tetragonal BaPdGe₃ (I4mm) was studied in r2SCAN with spin-orbit coupling, where its r2SCAN mean spin splitting at EF equals 36 meV. Within rigid-ion Morse (force field), zinc aluminate spinel (Fd3̄m) (+2.4% uniaxial strain along [001]) is found to have a mean atomic volume of 9.4 A^3/atom. Measurements on unstrained ZnAl2O4 (Fd-3m) find a volume of 9.44 Å³/atom (diffraction). rhombohedral PtTe (R3̄m) was studied in r2SCAN+rVV10, where its width of the hyperbolic energy window equals 0.00 eV, its C* (CIE L*C*h) equals 7, its L* equals 83, its a* value equals -2, its CIELAB yellow-blue coordinate b* equals 6 and its smallest principal value of ħω_p equals 5.08 eV. Within MACE-MPA-0 (machine-learned potential), Mo2Co3Pd3 (Pmmm) is found to have a frequency of the lowest Γ-point optical mode (negative values denote imaginary frequencies) of 57.76 1/cm. A neutral P-on-Si antisite (4-fold site) in Hf3Si3P8 (C2) (28-atom cell, from the pure elements) was studied in PET-OMat-S (machine-learned potential), where its formation energy equals 0.42 eV. Within r2SCAN, for the best-conducting or the mean polarisation, tetragonal Ti₂NbAu (P4₂/mmc) (wavelength: 633, thickness: 10) is found to have an Epl of the lowest plasmon mode (best-conducting or average polarization) of 15.09 eV. Within hybrid DFT (HSE06), orthorhombic tin(II) chloride phosphate (Ama2) is found to have a calculated minimum vertical gap between the valence and conduction bands of 3.54 eV. monoclinic Nb₂SbH₂Te₃ (Pm) was studied in DFT (r2SCAN), where its mass density equals 6.75 g/cc, its cohesive energy Ec equals 3.74 eV per atom and its DOS at the Fermi level equals 0.30 per eV per atom. Within DFT (r2SCAN), zinc-blende cadmium telluride is found to have a mean atomic volume of 35.3 A^3/atom. In experiments on CdTe (F-43m), the volume is 34.01 Å³/atom (diffraction). Within r2SCAN+rVV10, Nb3Cl7 (Cm) is found to have an enthalpy of formation of -1.53 eV per atom. monoclinic Bi₃SbBrCl₃ (C2/m) was studied in r2SCAN+rVV10, where its total magnetic moment per atom equals 0.00 μB per atom. orthorhombic yttrium(III) sulfide (Fddd) was studied in DFT (r2SCAN), where its enthalpy of formation equals -2.40 eV per atom. Experiment gives Y2S3 (P21/m) a formation enthalpy of -1180 kJ/mol (298 K). Within B3LYP, tetragonal Sn₂GeSi (P4̄m2) (+3% uniaxial strain along [001]) is found to have a calculated smallest valence-to-conduction band gap at the same k-point of 0.825 eV. tetragonal sodium tetrachloropalladate (P4/mmm) was studied in hybrid DFT (HSE06), where its calculated electronic band gap equals 2.59 eV. Within DFT-PBEsol, trigonal lanthanum yttrium oxide (P3m1) (at 3 GPa) is found to have a calculated smallest valence-to-conduction band gap at the same k-point of 4.335 eV. Ta2NbCN2 (P3m1) was studied in SevenNet-0 (machine-learned potential), where its mean atomic volume equals 11.3 A^3/atom. tetragonal ZnCoGeS₄ (I4̄2m) was studied in a study of an altermagnet's splitting in HSE06 (with r2SCAN's k-mesh correction), where its average altermagnetic spin splitting (HSE06) equals 0.103 eV. Hf3Nb2Ga4 (P63/mcm) was studied in DFT (r2SCAN), where its mass density equals 10.45 g/cc, its energy above the convex hull of competing phases equals 28 meV/atom, its cohesive energy Ec equals 5.33 eV per atom and its DOS at the Fermi level equals 0.55 per eV per atom. Within DFT (r2SCAN), monoclinic BiThTaO₆ (Pc) (no spin) is found to have a mean atomic volume of 13.9 A^3/atom. Within DFT-PBEsol, B3 aluminum antimonide is found to have a compression modulus of 54 GPa. Experimentally, it has a bulk modulus of 56 GPa. Within linear response in PBEsol, cubic Sc₃PbC (Pm3̄m) is found to have a λep of 0.17. BeZn2S2Se (P3m1) was studied in PBEsol+U, where its mean atomic volume equals 18.7 A^3/atom. Within DFT (r2SCAN), δ-titanium hydride (Fm3̄m) is found to have a mass density of 3.88 g/cc, an energy above the convex hull of competing phases of -64 meV/atom, a cohesive energy Ec of 3.66 eV per atom and a DOS at the Fermi level of 0.50 per eV per atom. As measured, it has a density of 3.752 g/cm³ (fcc). As measured, TiH2 (phase not stated) has a cohesive energy of 3.59 eV per atom. tetragonal Cd₂TeSe (P4̄m2) was studied in PET-OMAD-S (machine-learned potential), where its G_VRH equals 13.66 GPa, its isotropic Young's modulus in the Voigt–Reuss–Hill (VRH) scheme equals 37.21 GPa, its largest normal-mode wavenumber at the simulation cell's Brillouin-zone center equals 172.6 1/cm, its mixing energy relative to CdTe and CdSe in the F4̄3m structure equals 14.38 meV/atom, its Voigt-Reuss-Hill Poisson ratio ν_VRH equals 0.362 and its longitudinal sound velocity vl (polycrystalline) equals 3.311 km/s.